15R-silicon carbide, +1.6% (11$\bar{2}$0) biaxial strain / r2SCAN+D3(BJ) / average volume per atom 10.5 Å3/atom; vs expt.: unstrained SiC (P3m1): volume 10.34 Å³/atom (diffraction)
1T-PdSe2 [P-3m1], +2% uniaxial strain along [1-100] / HSEsol / density of electronic states g(E) within roughly 0.2 eV on either side of the Fermi level 0.286 states/eV per atom / average Fermi velocity 5.758 10⁵ m/s / strain energy per atom 2.678 meV atom⁻¹ / σ$_{uniaxial}$ (tensile > 0) 2.283 GPa
orthorhombic Zr$_{2}$Rh$_{5}$Sn [Pbam, No. 55] / r2SCAN / principal component of the electric field gradient at the zirconium site -1.69 ×10²¹ V/m² / η of the EFG at Zr 0.07 / absolute value of eQV_zz/h at the zirconium nucleus 7.21 MHz / highest-frequency Zr NQR line 2.16 MHz / principal component of the electric field gradient at the tin site 5.30 ×10²¹ V/m² / η of the EFG at Sn 0.75
P-62m CaAgP(0001) on P63mc InN(0001)A / r2SCAN+rVV10 / ideal work of separation (W$_{sep}$) 2.09 J m⁻² / shortest nearest-neighbor distance across the interface 2.32 Å / interfacial dipole shift -0.80 eV
anhydrite (calcium sulfate), interstitial H atom, in the growth regime where the defect forms most readily / r2SCAN with HSE06 band edges / formation energy with the Fermi level at midgap 2.30 eV
orthorhombic BiSeCl (bismuth selenochloride) [Pnma, No. 62], for T = 300 K / r2SCAN+rVV10 / median mean free path of heat-carrying phonons 11 nm / median group velocity of heat-carrying phonons 1.3 km s⁻¹ / median relaxation time τ of the heat carriers 9.8 ps
orthorhombic La$_{2}$MnIr$_{2}$ [Immm, No. 71] / r2SCAN / 5d orbital population per La atom (occupied states) 2.3 / DOS-weighted average of E − E$_{F}$ over occupied La 5d states -2.56 eV / 4f orbital population per La atom (occupied states) 0.2 / DOS-weighted average of E − E$_{F}$ over occupied La 4f states -2.04 eV / 3d orbital population per Mn atom (occupied states) 5.5 / DOS-weighted average of E − E$_{F}$ over occupied Mn 3d states -3.08 eV
monoclinic LiCuCO$_{3}$ [P2$_{1}$/c, No. 14], O-site vacancy, at (0.44, 0.74, 0.62) on a 4e lattice site / DD-RSH-CAM (remark: further charges may be stable) / (1+/0) charge transition level above the VBM 2.08 eV / (1+/0) charge transition level below the CBM 3.45 eV
kappa-alumina / r2SCAN / static ε$_{r}$ 11.3; vs expt.: Al2O3 (hexagonal, R-3c): static permittivity 9.4
triclinic Ag$_{16}$PbMg$_{7}$Ge$_{8}$Se$_{32}$ [P1, No. 1] / HSEsol / average volume per atom 25.4 Å3/atom
Mg5CrS6 [C2/m] / r2SCAN (remark: has imaginary modes; without LO-TO splitting) / highest Γ-point phonon frequency 344 cm^-1
hexagonal Y$_{2}$Pd$_{6}$As$_{3}$ [P$\bar{6}$2m, No. 189] / r2SCAN / principal component of the electric field gradient at the yttrium site 3.87 ×10²¹ V/m² / η of the EFG at Y 0.00 / principal component of the electric field gradient at the arsenic site -0.58 ×10²¹ V/m² / η of the EFG at As 0.72 / absolute value of eQV_zz/h at the arsenic nucleus 4.34 MHz / highest-frequency As NQR line 2.35 MHz
P-1 In4Sn3O12(001) on P212121 BeO2H2(101) / r2SCAN+rVV10 / ideal work of separation (W$_{sep}$) 1.02 J m⁻² / shortest nearest-neighbor distance across the interface 1.60 Å / interfacial dipole shift 0.37 eV
PdCu6Sn [P-6m2] / r2SCAN / rigidity modulus 38.9 GPa / Young's modulus 107 GPa / Poisson's ratio ν 0.38 / mass per unit volume 9.59 g/cm³ / modulus of hydrostatic compression 148 GPa / universal anisotropy index (5G_V/G$_{R}$ + K$_{V}$/K$_{R}$ − 6) 0.45
C2H9AgN2O2 [P21/c] / r2SCAN+rVV10 / avg. Bader vol. (Ag) 22.9 Å3 / avg. Bader vol. (C) 7.8 Å3 / avg. Bader vol. (O) 15.8 Å3 / avg. Bader vol. (N) 15.5 Å3 / avg. Bader vol. (H) 4.0 Å3
MoRhCo6 [P4/mmm] / LDA / density of electronic states g(E) within roughly 0.2 eV on either side of the Fermi level 1.574 states/eV per atom / spin polarization P close to the Fermi level 8.93 % / largest local spin magnetic moment μ$_{spin}$ 1.029 μB